First-principles data

LuCu2Si2 (I4/mmm, tetragonal); DFT (r2SCAN); density ρ 7.92 g cm⁻³; energy above the lowest-energy combination of other phases -77 meV atom⁻¹; atomization energy per atom 4.86 eV per atom; electronic density of states at the Fermi level N(E_F) 0.19 per eV per atom
Li3Mn2Fe3O8 (P2, monoclinic); DFT (r2SCAN); mean atomic volume 9 Å^3/atom
SrZn5 (P6/mmm); DFT-PBEsol; bulk modulus K 66 GPa
KNaAl2Te4 (I-4); hybrid DFT (HSE06); net spin moment 0.0 μB per atom
Hf3Te2 (I4/mmm, tetragonal); PBEsol with the coupling to phonons; γ 6.78 mJ/(mol K²)
In2Te2BrCl (Pm); hybrid DFT (HSE06); calculated band gap E_g 2.1 eV
CsCl-type ScRu; DFT (r2SCAN); electrical resistivity at 300 K 7 μΩ·cm
Pb2SnSSe2 (I4mm, tetragonal); DFT (r2SCAN); calculated min. direct gap 0.310 eV
FeVMoO7 (P-1, triclinic); r2SCAN+U; maximum local magnetic moment 3.98 μ_B; magnetisation μ_0M 0.00 T; ferromagnetic stabilization energy relative to the lowest competing magnetic order -5 meV per magnetic atom
TlCu3Te3 (Fmmm); a learned potential, quasi-harmonic to first order, on a structure that the potential relaxed and DFT didn't; average linear thermal expansion coefficient at 300 K (machine-learning potential) 14.7 ×10⁻⁶ K⁻¹; MLIP-predicted mode-averaged Gruneisen parameter at T = 300 K 0.91; thermal pressure coefficient at 300 K from a machine-learning potential 1.48 MPa/K; MLIP-predicted coefficient of thermal expansion α_a at 300 K 20.1 ×10⁻⁶ K⁻¹; linear thermal expansion coefficient along the b axis at 300 K from a machine-learned potential 18.0 ×10⁻⁶ K⁻¹; thermal expansion coefficient along the c axis at 300 K from a machine-learned potential 6.1 ×10⁻⁶ K⁻¹
RbW4S8 (P-6m2, hexagonal); r2SCAN+rVV10, from the Fermi surface; average plasma frequency 1.86 eV
GaVMo2O6 (R3, rhombohedral); r2SCAN+U+rVV10; formation energy from the elements -2.1 eV per atom
SnP2S6 (C2, monoclinic); r2SCAN+rVV10; lowest Γ-point optical vibrational wavenumber 12 cm^-1; highest zone-centre phonon wavenumber with the longitudinal-optical (LO) correction 605 cm^-1
NbMo (Pm-3m); DFT (r2SCAN); EPC constant λ 0.289; electronic mean free path ℓ at 300 K 15.45 nm
LaAu2Sn2 (P4/nmm, tetragonal); DFT (r2SCAN); formation energy from the elements -0.7 eV per atom
Sr2AsCl (R-3m); r2SCAN+rVV10; mean atomic volume 31 Å^3/atom
BAs (P63/mmc), sheet, 2 layers; rev-vdW-DF2; cleaving energy 0.3 J/m2
rutile SnO2 (P4_2/mnm, tetragonal), -1.6% biaxial strain in the (001) plane; DFT (r2SCAN); directional harmonic mean hole mass ⟨1/m_h*⟩⁻¹ 1.378 m0; strain energy E_s 6.899 meV atom⁻¹; average in-plane stress (tensile positive) -5.536 GPa
Ba2Tl3Ga (P2/m, monoclinic); DFT (r2SCAN); formation energy from the elements -0.5 eV per atom
Ba2LuTaO6 (Fm-3m, cubic); DFT (r2SCAN); energy required to liberate one O2 molecule 11.17 eV per molecule; weight fraction released as O2 in the first step 8.3 %
NaAlSi (P4/nmm, tetragonal), at 4 GPa; PET-OMAD-S (machine-learned potential); bulk modulus K 57 GPa
Fe4Co5Ga (C2/m, monoclinic); DFT (r2SCAN); calculated band gap E_g 0.0 eV
CuAu-ordered CuAlSe2, temperature: 300, carriers: holes, doping: 19; derived from HSE06 and from r2SCAN's bands with HSE06's correction to the gap (with spin-orbit coupling); calculated electronic band gap E_g with SOC included 1.87 eV [observed: CuAlSe2 (I-42d): band gap = 2.67 eV (295 K)]
NaBiO3 (Fd-3m, cubic); DFT (r2SCAN); density ρ 6.01 g cm⁻³; energy above the lowest-energy combination of other phases 70 meV atom⁻¹; atomization energy per atom 3.58 eV per atom [observed: NaBiO3 (R-3): density = 6.5 g/cm³ (given as relative density)]